| Formula | Space group | Theory | Remark | Result | expt. |
|---|---|---|---|---|---|
| LaAuO3 | P21/m | DFT-HSE06 | - | computed minimum direct band gap 3.49 eV; computed Eg^SOC 3.36 eV; computed SOC-corrected minimum direct gap 3.52 eV | - |
| ReNaRbBr6 | No. 163 | r2SCAN+rVV10 | - | computed minimum direct band gap 1.98 eV; computed Eg^SOC 1.69 eV | - |
| HoDyCBr2 | No. 156 | DFT-HSE06 | 4f levels left out | computed minimum direct band gap 1.56 eV | - |
| LiSrInF6 | P312 | DFT-HSE06 | - | computed minimum direct band gap 7.87 eV; computed Eg^SOC 7.83 eV | - |
| K2NaAgF6 | Fm-3m | DFT-HSE06 | - | computed minimum direct band gap 2.91 eV | - |
| Cs2Ca2BiSb | P4mm | DFT-HSE06 | - | computed minimum direct band gap 2.08 eV; computed Eg^SOC 1.58 eV; computed SOC-corrected minimum direct gap 1.63 eV | - |
| InPS4 | No. 82 | vdW-DF3-opt2 | - | computed minimum direct band gap 2.32 eV | band gap 3.44 eV |
| C4H10CuIN2 | No. 12 | DFT-HSE06 | - | computed minimum direct band gap 3.87 eV; computed Eg^SOC 3.86 eV; computed SOC-corrected minimum direct gap 3.86 eV | - |
| NaNp5S8 | I-4 | DFT-r2SCAN | - | computed minimum direct band gap 1.01 eV | - |
| Cr4O3F9 | P1 | DFT-HSE06 | - | computed minimum direct band gap 1.90 eV | - |
| YSmRb2Te4 | No. 10 | DFT-HSE06 | 4f levels left out | computed minimum direct band gap 1.94 eV; computed Eg^SOC 1.64 eV; computed SOC-corrected minimum direct gap 1.64 eV | - |
| CsUSe2 | P63/mmc | DFT-HSE06 | - | computed minimum direct band gap 0.67 eV | - |
| MgCs2H2F2 | No. 139 | DFT-HSE06 | - | computed minimum direct band gap 4.82 eV; density ρ 4.08 g/cm^3; energy above the lowest-energy combination of other phases 31 meV per atom | - |
| NpLi2Se3 | No. 65 | DFT-r2SCAN | - | computed minimum direct band gap 0.73 eV; computed Eg^SOC 0.69 eV | - |
| ZnIn2Cl8 | C2/m | DFT-HSE06 | - | computed minimum direct band gap 4.35 eV; computed Eg^SOC 4.27 eV | - |
| Na3AlP2O8 | No. 12 | DFT-HSE06 | - | computed minimum direct band gap 7.12 eV; computed Eg^SOC 6.73 eV | - |
| LaVO4 | P21/c | HSE06+D3 | - | computed minimum direct band gap 5.41 eV | - |
| VMg3N3 | No. 63 | DFT-HSE06 | - | computed minimum direct band gap 1.39 eV; computed Eg^SOC 1.38 eV | - |
| NpSeI | No. 59 | DFT-HSE06 | - | computed minimum direct band gap 2.26 eV | - |
| VNa4S4 | No. 121 | DFT-HSE06 | - | computed minimum direct band gap 2.13 eV | - |
| C24H22ClNO3 | P1 | DFT-HSE06 | - | computed minimum direct band gap 3.60 eV; computed Eg^SOC 3.57 eV | - |
| KTlSe3 | P21/c | DFT-HSE06 | - | computed minimum direct band gap 1.51 eV; computed Eg^SOC 1.47 eV | - |
| Ba3(BO3)2 | C2/m | DFT-HSE06 | - | computed minimum direct band gap 4.61 eV; computed Eg^SOC 4.61 eV | - |
| PuCs2I4Cl2 | No. 12 | DFT-HSE06 | - | computed minimum direct band gap 1.60 eV | - |